Measured properties

- ZrCo2Sn (Fm-3m, Z = 4, polycrystal, powder XRD): unit cell volume (experimental) 243.6 Å³
- Ti3SnC2 (312 MAX phase, P63/mmc, Z = 2, polycrystal, XRD Rietveld refinement): unit cell volume (experimental) 158.9 Å³
- Zn4B6O13 (I-43m, Z = 2, 5 K, diffraction): unit cell volume (experimental) 417.3 Å³
- MoS2 (3R, R3m, hexagonal axes, 9 atoms per cell, natural 2H+3R mixed-polytype sample, X-ray diffraction): unit cell volume (experimental) 159.2 Å³
- Na2H20CO13 (Cc, Z = 4, diffraction): unit cell volume (experimental) 1269 Å³
- Mn3AgAs3H2O12 (C2/c, 84 atoms per cell, diffraction): unit cell volume (experimental) 994.8 Å³
- AgCrSe2 (hexagonal delafossite-type, polar R3m, R3m, hexagonal axes, 12 atoms per cell): unit cell volume (experimental) 248.9 Å³
- CrBr3 (DO5, R-3, hexagonal axes, 24 atoms per cell): unit cell volume (experimental) 627 Å³